First-principles data

Crystal  Space group  Case  Functional  Result  experimental value
Zr4MnN2  Cmcm  -  r2SCAN meta-GGA  ⟨V_Bader⟩(Zr) 14.9 Å3; ⟨V_Bader⟩(Mn) 23.1 Å3; ⟨V_Bader⟩(N) 12.9 Å3  -
Ba6IrTe2I3  C2/m  recoil-free γ-ray resonance absorption by iridium-193  r2SCAN+rVV10  Ir isomer shift relative to Ir metal 2.88 mm/s  -
lithium scandium iodide (LiScI4)  C2/m  -  r2SCAN+rVV10  effective mass of electrons 1.30 m_e  -
ScV2Fe9  R-3m  -  r2SCAN meta-GGA  plasma frequency ω_p 2.97 eV; v_F,rms 2.74 ×10⁵ m/s; interconnect figure of merit ρλ 21.0 ×10⁻¹⁶ Ω m²; minimum unscreened plasma frequency 2.32 eV; maximum plasma frequency 3.24 eV; resistivity–mean free path product along the best axis 18.1 ×10⁻¹⁶ Ω m²  -
Sr2Ag5Zn2 intermetallic  P4/mmm  -  r2SCAN meta-GGA  VLT (10 nm film) 36 %; bandwidth of hyperbolic dispersion 0.00 eV; average imaginary part of the interband relative permittivity (800–2500 nm) 41  -
MgZnGe2O6  C2/c  n-type carriers  HSE06 + SOC  maximum PF/τ at room temperature 2.4 ×10¹⁰ W/(m K² s); maximum PF/τ at 600 K 6.7 ×10¹⁰ W/(m K² s); maximum PF/τ at 900 K 12 ×10¹⁰ W/(m K² s)  -
ZrMo2O8 (zirconium(IV) molybdate)  C2/m  -  r2SCAN+rVV10  energy separation ΔE to the next valence band 0.17 eV  -
Y11Ga20SbO48  F222  -  r2SCANh  theoretical electronic band gap 3.77 eV  -
Na3SbS4 (sodium tetrathioantimonate)  I-43m  -  PBEsol+D3(BJ)  mean atomic volume 20.8 Å^3/atom  Na3SbS4 (P-421c): volume 23.39 Å³/atom (diffraction)
Ni2CuIn intermetallic  I-4m2  -  PET-OMat-S (machine-learned potential)  lowest q = 0 optical phonon frequency ν_opt (minus sign if imaginary) 127.8 cm-1  -
LiFeP2O7 (lithium iron(III) diphosphate)  P21  evaluated at temperature T = 600 K  r2SCAN+U  cutoff frequency for 50% of the phonon heat transport 60 cm-1; cutoff frequency for 90% of the phonon heat transport 183 cm-1  -
Ba5As2  C2/c  -  r2SCAN+rVV10  mean atomic volume 42.0 Å^3/atom  -
potassium promethium dysprosium oxide (K3PmDy2O6)  C2/m  -  r2SCAN meta-GGA  effective mass of electrons 0.70 m_e  -
Mg2ScNbO6  R3  -  r2SCAN meta-GGA  maximum phonon frequency 791 cm-1; maximum longitudinal phonon frequency at the Gamma point 791 cm-1; average phonon wavenumber 383 cm-1; T_D derived from the average phonon frequency 735 K; largest gap in the phonon spectrum 86 cm-1; zero-point vibrational energy 71.3 meV/atom  -
manganese chromium sulfide (Mn3Cr3S8)  R-3m  -  r2SCAN meta-GGA  plasma frequency ω_p 1.23 eV; v_F,rms 2.02 ×10⁵ m/s; interconnect figure of merit ρλ 75.3 ×10⁻¹⁶ Ω m²; minimum unscreened plasma frequency 1.12 eV; maximum plasma frequency 1.42 eV; resistivity–mean free path product along the best axis 59.4 ×10⁻¹⁶ Ω m²  -
Cu2InAlSe2S2  P1  -  HSE06 + SOC  undoped thermopower S at 900 K with relaxation time inversely proportional to the DOS -944 uV/K  -